r²SCAN+rVV10 gives CaF2 (110) (fluorite structure) covered by Cr (110) (remark: this method failed a lab check: a work of adhesion's change between two substrates) a work of separation of 0.720 J m-2, a work of adhesion Wad (at most 2γ_metal) of 0.725 J m-2 and a Young's contact angle of 140 degrees. r2SCAN gives LaCu4Ge2 (Cmmm, No. 65) a bulk modulus B of 107 GPa. PET-OMat-S (machine-learned potential) predicts that Mn3VRh4 (Im-3m, No. 229) has a volume per atom of 14.0 A^3/atom. r2SCAN gives the (10-11) surface of LaAgO2 (P63/mmc) (ending in half a plane of La over O) a specific surface energy of 0.80 J m-2. r2SCAN predicts that ZrCd (P4/nmm, No. 129) has a ⟨q_Bader⟩(Zr) of 0.46 e and a ⟨q_Bader⟩(Cd) of -0.46 e. r²SCAN+rVV10 gives the (100) surface of RbGdTe4 (P4/nbm) (ending in 2 Te over RbGd) an outward relaxation of surface Te atoms relative to the slab center of 0.07 Å. r²SCAN+rVV10 predicts that Y4CTe2 (C2/m, No. 12) has a bulk modulus B of 68 GPa. r2SCAN gives Rb2KZnF6 (I4/m, No. 87) a N_3d(EF) of Zn in states/(eV·Zn atom) of 1.86 and a N_2p(EF) of F in states/(eV·F atom) of 0.87. r2SCAN predicts that BaMg2In (P4/nmm, No. 129) has a density of states at the Fermi level of 0.56 per eV per atom. r2SCAN gives ordered Sr0.5Ca0.5Ge (Pmc21, No. 26) a magnitude of the Ca quadrupole coupling constant of 1.83 MHz and a maximum calcium nuclear quadrupole resonance (NQR) frequency of 0.390 MHz. r2SCAN predicts that TiCoRuZn (P4mm, No. 99) has a density of states at the Fermi level of 0.53 per eV per atom. r2SCAN predicts that CaSn4 (Cmcm) has a Re εr at 633 nm wavelength of -23 and an absorptive part ε2 of the complex permittivity for 633 nm light of 21. r²SCAN+rVV10 predicts that Co3In3P4 (Fm-3m, No. 225) has a volume per atom of 16.1 A^3/atom. r²SCAN+D3(BJ) gives ZrMo2O8 (P-3m1, No. 164) (uniaxial [1-100] strain of -1%) (remark: doubtful: it relaxed to a cell whose proportions differ from the given one's by over 8%) a volume per atom of 15.0 A^3/atom. In the lab, unstrained ZrMo2O8 (C2/c) shows a volume of 13.00 Å³/atom (diffraction). r²SCAN+U predicts that FeScIrO6 (P-31c) has an electron effective mass mn* (density of states) of 1.2 m0, a CB effective density of states at 300 K of 3.2e+19 cm^-3, a separation between the lowest conduction band and the next one of the same spin of 0.33 eV, an energy of the opposite-spin conduction band minimum above the CBM of 1.45 eV, a hole mass of 2.7 m0 and a valence-band density-of-states effective mass of 5.4 m0. r²SCAN+SOC gives holes in Bi2Ge2O7 (C2/m) a S (900 K, doping 1e+18 cm⁻³) of 722 μV/K, a S (900 K, doping 1e+19 cm⁻³) of 524 μV/K, a S (900 K, doping 1e+20 cm⁻³) of 327 μV/K and a S (900 K, doping 1e+21 cm⁻³) of 146 μV/K. PBEsol gives Co2CuAl2 (R-3m, No. 166) a density of states within about 0.4 eV of the Fermi energy of 0.994 states/eV per atom, a spin polarization near the Fermi level of -39.36 % and a largest on-site spin moment of 0.926 μB. r²SCAN+rVV10 gives K9Fe2S7 (P213) an elastic stiffness constant C11 of 43.1 GPa, an elastic stiffness constant C12 of 16.8 GPa and an elastic stiffness constant C44 of 11.3 GPa. r2SCAN gives O as an interstitial at the interface of Sc3Si5(11-20) on Si(001) (0.56×10¹⁴ per cm²) (remark: another sort of site lies lower; an idealized interface; this method failed its lab check) an interface segregation energy E_seg with respect to bulk Si of -1.41 eV, a segregation energy from bulk Sc3Si5 of -1.00 eV and an electron barrier change due to interface doping, ΦBn(doped) − ΦBn(clean) of 0.01 eV. r2SCAN predicts that crystalline Re3Zn on amorphous HfO2 with 2 O/nm² between them (remark: a learned potential made the glass) has a work function of the metal surface exposed by separating the interface of 5.286 eV and an ideal work of separation with unrelaxed surfaces of 1.844 J m-2. r2SCAN gives MnPt2Zn (I4/mmm, No. 139) a ⟨q_Bader⟩(Mn) of 1.03 e, a ⟨q_Bader⟩(Pt) of -0.81 e and a ⟨q_Bader⟩(Zn) of 0.59 e. strained cells' stresses (r²SCAN+U) predicts that Hg2Ni3O8 (C2/m) (temperature: 900, bands: hse06, carriers: electrons, doping: 19) has a P-wave modulus (AMSET input) of 217 GPa. OFR2 predicts that MoIr2Cu (P4/mmm) has a calculated bandgap energy of 0.00 eV. PET-OMat-S (machine-learned potential) gives Mg3SnS4 (P4/mmm) a minimum optical phonon frequency ω_min at the Γ point (imaginary modes negative) of 64.23 cm^-1.